Computed values

Compound	Space group	Case	Functional	Remark	Result	experiment
orthorhombic Na<sub>2</sub>LuMoO<sub>4</sub>(PO<sub>4</sub>)	Ibca, #73	Nb<sub>Mo</sub>	r²SCAN with HSE06 band edges	further charges may be stable	zero phonon line (electron capture at charge 0) 3.62 eV; relaxation energy (electron capture at charge 0) 1.28 eV; mean phonon energy (electron capture at charge 0) 65 meV; lower bound on the Huang Rhys factor (electron capture at charge 0) 19.7; classical barrier to nonradiative capture (electron capture at charge 0) 1.07 eV; emission peak if radiative (electron capture at charge 0) 2.34 eV	-
hexagonal Nb<sub>2</sub>Co<sub>3</sub>Ga	P6<sub>3</sub>/mmc, #194	-	r²SCAN+SOC	-	orbital moments (spins along c, Co) 0.071 μB; orbital moments (spins along a, Co) 0.088 μB	-
monoclinic Sr<sub>6</sub>Y<sub>2</sub>Ga<sub>4</sub>O<sub>15</sub>	C2, #5	electrons in the conduction band	r²SCAN+SOC	-	Seebeck coefficient at 300 K (doping 1e+18 per cm³) -382 μV/K; Seebeck coefficient at 300 K (doping 1e+19 per cm³) -194 μV/K; Seebeck coefficient at 300 K (doping 1e+20 per cm³) -59 μV/K	-
hexagonal Sc<sub>3</sub>RuPt<sub>2</sub>Ga<sub>3</sub>	P-62m, #189	-	DFT (r2SCAN)	-	resistivity times mean free path along worst axis 26.9 ×10⁻¹⁶ Ω m²	-
KNbO3/LaAl0.25Sc0.75O3 on KNbO3(001)	-	-	a dielectric-dependent hybrid+SOC	this method failed a lab check: barrier for electrons	electron barrier from the first layer into the second 3.287 eV	-
orthorhombic Co<sub>2</sub>AlO<sub>4</sub>	Imma, #74	T/K = 600	r²SCAN+U	-	frequency below which heat is carried (50%) 110 cm-1; frequency below which heat is carried (90%) 300 cm-1	-
orthorhombic Ge<sub>2</sub>Si<sub>7</sub>C	Imm2, #44	-	DFT-PBEsol	-	formation energy 0.21 eV per atom	-
SrZrO3	Cmcm	-	hybrid DFT (HSE06)	-	volume 13.8 Å³ per atom	SrZrO3 (Pnma): volume 13.79 Å³/atom (diffraction)